Computed values

Compound & Symmetry & Case & Method & Average volume per atom [A^3/atom] & observed \\
\hline
orthorhombic RhV & Cmmm & -1% equibiaxial strain in (001) & GGA-PBEsol & 13.0 & unstrained RhV (P4/mmm): volume 13.58 Å³/atom (diffraction) \\
AgSbCl6 & P42/m & - & r2SCAN+rVV10 & 25.2 & - \\
MgZnO2 & R-3m & +0.8% uniaxial strain along [0001] & MACE-MPA-0 (machine-learned potential) & 10.0 & - \\
RuGe & Pnma & - & rVV10 & 15.5 & - \\